formula, source, unit cell volume [Å³]
"TmPo (Fm-3m, Z = 4, diffraction)", measured, 244.8